Q: What volume of the unit cell has been measured for Cu2CoSnS4 (stannite, I-42m, Z = 2, 300 K)?
A: 315.3 Å³.

Task: give the experimental result for Ca5P3O12F (P63/m, Z = 2, diffraction).
Answer: volume of the unit cell 526 Å³

Task: give the experimental result for Mg2Pr (Cu2Mg type, Fd-3m, 24 atoms per cell).
Answer: volume of the unit cell 656 Å³

Task: give the experimental result for Fe3Pd (Pm-3m, 4 atoms per cell, diffraction).
Answer: volume of the unit cell 55.66 Å³